Calculated properties

Calculations on Na4AlV3O8 (C2/m) with r²SCAN+U yield a mean electron mass of 4.20 m_e.
Calculations on berlinite (AlPO$_{4}$) (P3$_{1}$21) with r2SCAN yield a volume of 13 Å³/atom. Experimentally, it has a volume of 12.88 Å³/atom (298 K, diffraction).
With r2SCAN, we obtain for intermetallic Zr$_{2}$Ni$_{2}$In (Cmmm) a reflectance (450 nm) of 50 %, a reflectance (550 nm) of 51 %, a reflectance (633 nm) of 51 % and a reflectance (650 nm) of 50 %.
With r2SCAN, we obtain for intermetallic Ba$_{2}$Au$_{7}$Bi (P-4m2) a field gradient Vzz (Ba) of 3.76 ×10²¹ V/m², a field gradient's asymmetry (Ba) of 0.21, a quadrupole coupling size (Ba) of 21.5 MHz, a highest NQR line (Ba) of 10.8 MHz, a field gradient Vzz (Bi) of -53.3 ×10²¹ V/m² and a field gradient's asymmetry (Bi) of 0.00.
Calculations on intermetallic Mg$_{5}$AgGa$_{2}$ (Pbam) with r2SCAN yield a bulk modulus of 52 GPa.
With r²SCAN shifted to the HSE06 gap, we obtain for RbIn$_{3}$Cr$_{2}$O$_{8}$(OH)$_{6}$ (R-3m) a refractive index at long wavelengths of 1.86, an electronic permittivity of 3.45, a refractive index at 589 nm of 1.91, a birefringence at long wavelengths of 0.040, a birefringence at 589 nm of 0.046 and a Abbe number of 20.
With r2SCAN, we obtain for intermetallic Y$_{2}$Ag$_{3}$AuAl$_{4}$ (P-4m2) a states at the Fermi level of 0.46 per eV per atom.
With r2SCAN, we obtain for intermetallic Ba$_{6}$Rh$_{2}$Au (C2/m) an absorption of a small sphere in water (400 to 700 nm) of 27 μm²/μm³ and an absorption of a small sphere in water (700 to 1350 nm) of 10 μm²/μm³.
Calculations on low-temperature V$_{3}$O$_{5}$ with r²SCAN+U yield a bulk over shear modulus of 2.24, a longitudinal sound speed of 8.46 km/s, a transverse sound speed of 4.48 km/s, a mean sound speed of 5.00 km/s, a Debye temperature of 685 K and a minimum lattice thermal conductivity of 2.0 W/(m K).
With r2SCAN, we obtain for intermetallic Mg$_{12}$InGa$_{6}$ (R-3) a states at the Fermi level of 0.35 per eV per atom.
Calculations on conduction electrons in Li$_{2}$ZnCl$_{4}$ (lithium zinc chloride) (Fd-3m) with r²SCAN+SOC yield a Seebeck coefficient at 600 K (doping 1e+18 per cm³) of -494 μV/K, a Seebeck coefficient at 600 K (doping 1e+19 per cm³) of -300 μV/K and a Seebeck coefficient at 600 K (doping 1e+20 per cm³) of -140 μV/K.
With MACE-MPA-0 (machine-learned potential), we obtain for intermetallic ScTiPt$_{4}$Al$_{2}$ (P4/mmm) (remark: doubtful: it relaxed to a cell whose proportions differ from the given one's by over 8%) an energy of formation of -1.1 eV/atom.
Calculations on intermetallic La$_{27}$RhPt$_{17}$(011) (P1) with r2SCAN yield a surface energy of 0.8 J/m2.
Calculations on ScInSb$_{2}$Te$_{6}$ (R3m) with LAK yield a density of states within about 0.2 eV of the Fermi level of 0.194 states/eV per atom.
Calculations on SrCu$_{3}$Mn$_{4}$O$_{12}$ (strontium copper manganese oxide) (Im-3) (at 600 K) with r²SCAN+U yield a frequency below which heat is carried in 100 nm grains (50%) of 114 cm-1 and a frequency below which heat is carried in 100 nm grains (90%) of 290 cm-1.
With r2SCAN, we obtain for SrCu2Zn (R-3m) a nearest neighbours (Cu–Zn) of 2.48 Å and a nearest neighbours (Sr–Cu) of 2.99 Å.